First-principles data

r2SCAN gives Ti4V2Ga3 (C2/m, No. 12) a convex hull distance ΔE_hull of 106 meV/atom, a cohesive energy Ec of 4.40 eV/atom, a D(EF) of 0.71 per eV per atom, an unrenormalised electronic heat capacity coefficient of 15.03 mJ/(mol K²) and a theoretical density of 5.97 g/cm3.

r2SCAN+rVV10 predicts that amorphous Al0.69Ti0.31O1.66 (remark: a learned potential made the glass) has a vibrational entropy S_vib at 300 K of 1.70 k_B per atom and a zero-point energy per atom of 86.0 meV/atom.

r2SCAN predicts that CaIr2Zn3 (Cmcm, No. 63) has a convex hull distance ΔE_hull of 44 meV/atom, a cohesive energy Ec of 3.84 eV/atom, a D(EF) of 0.41 per eV per atom, an unrenormalised electronic heat capacity coefficient of 5.88 mJ/(mol K²), a theoretical density of 9.69 g/cm3 and a ΔHf (incl. SOC) of -0.379 eV/atom.

r2SCAN gives HfTa4Nb2 (Ama2, No. 40) a convex hull distance ΔE_hull of 86 meV/atom, a cohesive energy Ec of 7.21 eV/atom, a D(EF) of 0.64 per eV per atom, an unrenormalised electronic heat capacity coefficient of 10.57 mJ/(mol K²), a theoretical density of 13.68 g/cm3 and a ΔHf (incl. SOC) of 0.078 eV/atom.

r2SCAN gives ScMgGa (P63/mmc, No. 194) a convex hull distance ΔE_hull of 0.0 meV/atom, a cohesive energy Ec of 3.34 eV/atom, a D(EF) of 0.17 per eV per atom, an unrenormalised electronic heat capacity coefficient of 1.20 mJ/(mol K²) and a theoretical density of 4.01 g/cm3.

r2SCAN gives HfPd8In2 (C2/m, No. 12) a convex hull distance ΔE_hull of 87 meV/atom, a cohesive energy Ec of 4.59 eV/atom, a D(EF) of 0.44 per eV per atom, an unrenormalised electronic heat capacity coefficient of 11.4 mJ/(mol K²), a theoretical density of 11.76 g/cm3 and a ΔHf (incl. SOC) of -0.589 eV/atom.

PBEsol+DMFT predicts that Nb4CP2N (P-3m1, No. 164) has a γ of 9.928 mJ/(mol K²).

r2SCAN predicts that Sc2AgIn (P4/mmm, No. 123) has a convex hull distance ΔE_hull of 12 meV/atom, a cohesive energy Ec of 3.75 eV/atom, a D(EF) of 0.70 per eV per atom, an unrenormalised electronic heat capacity coefficient of 6.64 mJ/(mol K²) and a theoretical density of 6.12 g/cm3.

r2SCAN+rVV10 gives amorphous Al0.62P0.25Na0.13O1.62 (remark: a learned potential made the glass) a vibrational entropy S_vib at 300 K of 1.82 k_B per atom and a zero-point energy per atom of 94.0 meV/atom.

PBEsol+DMFT predicts that LaFe2Ge2 (I4/mmm, No. 139) (-0.8% uniaxial strain parallel to [100]) has a γ of 11.750 mJ/(mol K²). Experiment gives unstrained LaFe2Ge2 (I4/mmm) a Sommerfeld coefficient of 36 mJ/(mol K²) (from the heat capacity).

r2SCAN+U+rVV10 gives Rb3NaMn2Br9 (P-3m1, No. 164) a convex hull distance ΔE_hull of 31 meV/atom, a D(EF) of 0.13 per eV per atom, an unrenormalised electronic heat capacity coefficient of 4.7 mJ/(mol K²) and a theoretical density of 4.02 g/cm3.

r2SCAN predicts that Pd2PtZn8 (C2/m) has a convex hull distance ΔE_hull of 57 meV/atom, a cohesive energy Ec of 2.69 eV/atom, a D(EF) of 0.26 per eV per atom, an unrenormalised electronic heat capacity coefficient of 6.7 mJ/(mol K²), a theoretical density of 9.99 g/cm3 and a ΔHf (incl. SOC) of -0.355 eV/atom.

PBEsol+DMFT gives YRhP (P-62m, No. 189) a γ of 5.637 mJ/(mol K²).

r2SCAN+rVV10 predicts that Cr2Te2ICl (Pmm2, No. 25) has a convex hull distance ΔE_hull of 37 meV/atom, a cohesive energy Ec of 3.26 eV/atom, a D(EF) of 0.18 per eV per atom, an unrenormalised electronic heat capacity coefficient of 2.52 mJ/(mol K²), a theoretical density of 5.29 g/cm3 and a ΔHf (incl. SOC) of -0.709 eV/atom.

r2SCAN+rVV10 predicts that amorphous Zr0.38Nb0.33Hf0.29O2.17 (remark: a learned potential made the glass) has a vibrational entropy S_vib at 300 K of 2.31 k_B per atom and a zero-point energy per atom of 69.7 meV/atom.

PBEsol gives Mg4CuAg3Sb4 (P-43m, No. 215) a coefficient of linear expansion at 300 K averaged over the three principal axes of 16.11 ×10⁻⁶ K⁻¹, a mean Gruneisen parameter ⟨γ⟩ (300 K) of 1.821, a CP(T = 300 K) of 295.8 J/(mol K) and an absolute entropy at 298.15 K of 456.4 J/(mol K).

harmonic phonons (r2SCAN+U, with PBEsol+U's Born charges) predicts that Na3MoO4 (Pmn21, No. 31) has a r2SCAN+U top-to-bottom frequency ratio of the first phonon gap (1 if gapless) of 1.04, a zero-point energy (r2SCAN+U) of 56.7 meV/atom, a phonon entropy at 298 K calculated with r²SCAN+U of 193.6 J/(mol K) and a harmonic lattice specific heat at T = 298 K at the r²SCAN+U level of 162.4 J/(mol K).

r2SCAN gives amorphous nickel-aluminum-phosphorus alloy (80 at.% Ni, 14 at.% Al and 6 at.% P) (remark: a learned potential made the glass; some cells are partly ordered) a vibrational entropy S_vib at 300 K of 3.46 k_B per atom and a zero-point energy per atom of 39.6 meV/atom.

r2SCAN+rVV10, harmonic predicts that Ba10CuB5N12 (C2/m, No. 12) has an E_ZPE (r2SCAN) of 65.6 meV/atom and an entropy of lattice vibrations at 298 K at the r2SCAN level of 851 J/(mol K).

r2SCAN gives AgAuSe4 (P2/c, No. 13) an entropy of lattice vibrations at 50 K of 45.0 J/(mol K), an entropy of lattice vibrations at 100 K of 106.8 J/(mol K), an entropy of lattice vibrations at 200 K of 194.4 J/(mol K), an entropy of lattice vibrations at 298 K of 250.8 J/(mol K), an entropy of lattice vibrations at 600 K of 352.8 J/(mol K) and an entropy of lattice vibrations at 1000 K of 429.0 J/(mol K).

PBEsol+DMFT gives a thin film exposing the (11-20) face of V2IrC (~7 Å thick, indexed on the ordered crystal's axes, outermost Ir replaced by Ru) a γ of 10.844 mJ/(mol K²).

r2SCAN gives MnV2Te4 (C2/m, No. 12) a convex hull distance ΔE_hull of 11 meV/atom, a cohesive energy Ec of 3.67 eV/atom, a D(EF) of 0.27 per eV per atom, an unrenormalised electronic heat capacity coefficient of 4.41 mJ/(mol K²), a theoretical density of 6.27 g/cm3 and a ΔHf (incl. SOC) of -0.569 eV/atom.

r2SCAN gives Sr3InGa3 (C2/m, No. 12) a convex hull distance ΔE_hull of 46 meV/atom, a cohesive energy Ec of 2.84 eV/atom, a D(EF) of 0.55 per eV per atom, an unrenormalised electronic heat capacity coefficient of 9.03 mJ/(mol K²) and a theoretical density of 4.78 g/cm3.

r2SCAN predicts that Ta3MoMn8 (P3m1, No. 156) has a convex hull distance ΔE_hull of 27 meV/atom, a cohesive energy Ec of 4.66 eV/atom, a D(EF) of 0.67 per eV per atom, an unrenormalised electronic heat capacity coefficient of 19.0 mJ/(mol K²), a theoretical density of 10.56 g/cm3 and a ΔHf (incl. SOC) of -0.057 eV/atom.